r²SCAN run on CKNO (space group Ima2) finished: calculated E_g (direct) = 5.52 eV
HSE run on Ba2MgMoO6 (space group Fm-3m) finished: calculated E_g (direct) = 3.51 eV; vs expt.: band gap 2.7 eV (powder, diffuse reflectance)
HSE run on C12H14CuO7P2 (space group C2/c) finished: calculated E_g (direct) = 3.79 eV
HSE run on Pb7V4O8F18 (space group P21/c) finished: calculated E_g (direct) = 3.73 eV, bandgap calculated with spin–orbit coupling (SOC) = 3.68 eV, calculated min. direct gap (incl. SOC) = 3.71 eV